| Formula | Space group | Functional | Result | observed |
|---|---|---|---|---|
| SrSn(PO4)2 | C2/c | r²SCAN shifted to the HSE06 gap | refractive index at long wavelengths 1.64; electronic permittivity 2.70; refractive index at 589 nm 1.66; birefringence at long wavelengths 0.034; birefringence at 589 nm 0.036; Abbe number 69 | - |
| Cs2EuBr4 | I4/mmm | r²SCAN+rVV10 shifted to the HSE06 gap | refractive index at long wavelengths 1.64; electronic permittivity 2.70; refractive index at 589 nm 1.68; birefringence at long wavelengths 0.009; birefringence at 589 nm 0.019; Abbe number 21 | - |
| BaNiNpO6 | C2 | r²SCAN+U shifted to the HSE06 gap | refractive index at long wavelengths 2.19; electronic permittivity 4.78; refractive index at 589 nm 2.35; birefringence at long wavelengths 0.237; birefringence at 589 nm 0.309; onset of direct absorption at 1 per μm 2.51 eV | - |
| Ba4P2O | I4/mmm | r²SCAN+rVV10 shifted to the HSE06 gap | refractive index at long wavelengths 2.68; electronic permittivity 7.20; refractive index at 589 nm 3.07; birefringence at long wavelengths 0.078; birefringence at 589 nm 0.101; onset of direct absorption at 1 per μm 1.31 eV | - |
| RbLuSiS4 | Pnma | r²SCAN+rVV10 shifted to the HSE06 gap | refractive index at long wavelengths 2.15; electronic permittivity 4.63; refractive index at 589 nm 2.22; birefringence at long wavelengths 0.064; birefringence at 589 nm 0.077; Abbe number 22 | - |
| TlInS2-III | P63/mmc | r²SCAN shifted to the HSE06 gap | refractive index at long wavelengths 2.93; electronic permittivity 8.59; refractive index at 589 nm 3.38; birefringence at long wavelengths 0.286; birefringence at 589 nm 0.557; onset of direct absorption at 1 per μm 2.03 eV | TlInS2 (C2/c): refractive index = 2.7 (at 700 nm, in the basal plane, 300 K, reflection and transmission), electronic permittivity = 6.55 (in the basal plane, 300 K, Wemple-DiDomenico fit to the visible and near-infrared index) |
| In3Te3I | Pnma | r²SCAN+rVV10 shifted to the HSE06 gap | refractive index at long wavelengths 2.82; electronic permittivity 7.97; refractive index at 589 nm 3.38; birefringence at long wavelengths 0.063; birefringence at 589 nm 0.222; onset of direct absorption at 1 per μm 2.12 eV | - |
| C11H14N2OS | P-1 | r²SCAN+rVV10 shifted to the HSE06 gap | refractive index at long wavelengths 1.78; electronic permittivity 3.17; refractive index at 589 nm 1.83; birefringence at long wavelengths 0.145; birefringence at 589 nm 0.159; Abbe number 23 | - |
| MnH2F6 | C2/c | r²SCAN+U+rVV10 shifted to the HSE06 gap | refractive index at long wavelengths 1.57; electronic permittivity 2.46; refractive index at 589 nm 1.59; birefringence at long wavelengths 0.087; birefringence at 589 nm 0.093; Abbe number 33 | - |
| GdYF6 | P-6 | r²SCAN shifted to the HSE06 gap | refractive index at long wavelengths 1.50; electronic permittivity 2.24; refractive index at 589 nm 1.50; birefringence at long wavelengths 0.023; birefringence at 589 nm 0.023; Abbe number 120 | - |
| HfSn(BO3)2 | R-3 | r²SCAN shifted to the HSE06 gap | refractive index at long wavelengths 1.99; electronic permittivity 3.96; refractive index at 589 nm 2.04; birefringence at long wavelengths 0.068; birefringence at 589 nm 0.072; Abbe number 27 | - |
| CsCrP2TeS6 | C2 | r²SCAN+rVV10 shifted to the HSE06 gap | refractive index at long wavelengths 2.31; electronic permittivity 5.35; refractive index at 589 nm 2.47; birefringence at long wavelengths 0.297; birefringence at 589 nm 0.411; onset of direct absorption at 1 per μm 2.94 eV | - |
| Ag2CdSiTe2Se2 | C2 | r²SCAN+rVV10 shifted to the HSE06 gap | refractive index at long wavelengths 2.80; electronic permittivity 7.82; refractive index at 589 nm 3.15; birefringence at long wavelengths 0.106; birefringence at 589 nm 0.185; onset of direct absorption at 1 per μm 1.39 eV | - |
| LaYTi2O6 | Pmc21 | r²SCAN+U shifted to the HSE06 gap | refractive index at long wavelengths 2.26; electronic permittivity 5.10; refractive index at 589 nm 2.51; birefringence at long wavelengths 0.091; birefringence at 589 nm 0.278; onset of direct absorption at 1 per μm 2.30 eV | - |
| SrSnTeO6 | P312 | r²SCAN shifted to the HSE06 gap | refractive index at long wavelengths 1.78; electronic permittivity 3.19; refractive index at 589 nm 1.81; birefringence at long wavelengths 0.048; birefringence at 589 nm 0.051; Abbe number 45 | - |
| gallium vanadate | Cmcm | r²SCAN shifted to the HSE06 gap | refractive index at long wavelengths 2.07; electronic permittivity 4.29; refractive index at 589 nm 2.13; birefringence at long wavelengths 0.088; birefringence at 589 nm 0.087; Abbe number 27 | - |